First-principles data

ZrS2 (P63mc) | r2SCAN+SOC | r2SCAN+SOC band gap: 1.29 eV [experimental value: ZrS2 (1T, P-3m1): band gap = 1.7 eV]
Br2 Cl1 In1 Sr1 (P21/m, #11) | r2SCAN+SOC | r2SCAN+SOC band gap: 3.09 eV
C12H20Si2 (C2221, #20) | r2SCAN+SOC | r2SCAN+SOC band gap: 5.23 eV
Cd2 Rb2 S1 Te2 (C2/m, #12) | r2SCAN+SOC | r2SCAN+SOC band gap: 1.94 eV
F7 Sb1 Zn1 (Imma, #74) | r2SCAN+SOC | r2SCAN+SOC band gap: 4.05 eV
C14H12N2O3 (Cc, #9) | r2SCAN+SOC | r2SCAN+SOC band gap: 2.03 eV
Ac1 At1 Bi2 O4 (P4/mmm, #123) | r2SCAN+SOC | r2SCAN+SOC band gap: 0.21 eV
Fr2TlF3 (Cmcm) | r2SCAN+SOC | r2SCAN+SOC band gap: 2.89 eV
Li1 O4 Rb1 Se1 (P63, #173) | r2SCAN+SOC | r2SCAN+SOC band gap: 4.85 eV
C7H4N4S (P21/c, #14) | r2SCAN+SOC | r2SCAN+SOC band gap: 2.96 eV
Li2ZnGeO4 (Pc) | r2SCAN+SOC | r2SCAN+SOC band gap: 3.85 eV
F1 Li2 O2 Sc1 (Pmmn, #59) | r2SCAN+SOC | r2SCAN+SOC band gap: 4.94 eV
As2 Ge1 Li2 (P21/c, #14) | r2SCAN+SOC | r2SCAN+SOC band gap: 0.91 eV
Ag1 Ca1 La1 Se2 Te1 (Cmcm, #63) | r2SCAN+SOC | r2SCAN+SOC band gap: 1.40 eV
Ba1 Br6 Na1 Sc1 (P-31c, #163) | r2SCAN+SOC | r2SCAN+SOC band gap: 3.62 eV
TlPaGeO5 (C2/c) | r2SCAN+SOC | r2SCAN+SOC band gap: 2.76 eV
Cu2 S5 Sn2 Zr1 (C2/m, #12) | r2SCAN+SOC | r2SCAN+SOC band gap: 0.34 eV
Na2Hg2PoO6 (C2/m) | r2SCAN+SOC | r2SCAN+SOC band gap: 1.79 eV
Ga1 La1 Se2 (Pm, #6) | r2SCAN+SOC | r2SCAN+SOC band gap: 0.76 eV
Ag2 Ca1 Ge1 S4 (I-42m, #121) | r2SCAN+SOC | r2SCAN+SOC band gap: 0.45 eV
C9H8N2 (Pc, #7) | r2SCAN+SOC | r2SCAN+SOC band gap: 3.37 eV